Calculated properties

monoclinic LiBO₂ [#4] by r2SCAN → D_calc 2.21 g/cm3, energy above the convex hull of competing phases 21 meV/atom, cohesive energy 5.90 eV atom⁻¹ [observed: LiBO2 (phase not stated): density = 2.18 g/cm³ (298 K, monoclinic)]
rocksalt LiF by GW (G0W0@PBEsol) → theoretical band-gap energy 13.6 eV [observed: band gap = 13.6 eV (direct)]
InGaAs2 [P3m1], +1.5% biaxial strain in the (11-20) plane by r2SCAN → min. optical phonon freq. at Γ (imag. as negative) 47.83 cm⁻¹
tetragonal Cu₃Ga₄Ge [#140] by r2SCAN → theoretical band-gap energy 0.0 eV
fluorite-type SrCl₂ [#225], +0.5% equibiaxial strain in (110) by PBEsol → min. optical phonon freq. at Γ (imag. as negative) 137.1 cm⁻¹, isotropic average of the lattice thermal conductivity tensor at 300 K 2.643 W/m·K, directionally averaged lattice thermal conductivity at 300 K without isotope scattering 2.662 W/m·K [observed: unstrained SrCl2 (Fm-3m): thermal conductivity = 2.11 W/(m K) (ceramic, 300 K, hot-pressed, impure, corrected for 3 vol% TiO2 opacifier)]
monoclinic MgGaGeN₃ [#4] by HSE06 → enthalpy of formation -0.6 eV atom⁻¹
tetragonal ordered In₀.₅Al₀.₅P [#115] by HSE06@PBE → theoretical min. direct gap 2.475 eV [observed: In0.5Al0.5P (alloy, F-43m): smallest direct gap = 2.69 eV (film, 5 K)]
tetragonal EuRhSi [#129] by r2SCAN → bulk modulus B_0 72 GPa
rhombohedral NaMnF₃ [#146] by r2SCAN → maximum magnetic moment on an individual atom 4.24 μB, volume magnetization μ_0M 0.66 T, energy gain of the FM state over the most stable alternative spin configuration -9.4 meV per magnetic atom
trigonal PtZn₄Tl₆S₄ [#156] by r2SCAN → enthalpy of formation -0.4 eV atom⁻¹
monoclinic NaH₂BS₃O₁₂ [#5] by HSE06 → theoretical E_g^dir 8.11 eV
In3AlN4 [Pm] by r2SCAN → V/N 14 Å³ per atom
triclinic Te₄Se₅ [#1] by HSE06 → theoretical band-gap energy 0.7 eV
orthorhombic Ca₂Pd₃PtAs₃ [#44] by r2SCAN → D_calc 7.67 g/cm3, energy above the convex hull of competing phases 44 meV/atom, cohesive energy 4.27 eV atom⁻¹, density of states at the Fermi energy 0.47 per eV per atom
tetragonal Zr₄CuP [#124] by isotropic Eliashberg theory in PBEsol → superconducting critical temperature T_c from the isotropic Eliashberg equations 1.7 K
ScF3 [P63/m] by the learned potential PET-MAD, at its own relaxed structure and not DFT's → atomic volume predicted by a machine-learning interatomic potential 10.93 Å³ per atom, MLIP formation energy -4.162 eV atom⁻¹, energy above competing phases from a machine-learned potential 76 meV/atom [observed: ScF3 (Pm-3m): volume = 16.15 Å³/atom (300 K, diffraction), formation enthalpy = -389.4 kcal/mol, or -4.222 eV/atom (298 K)]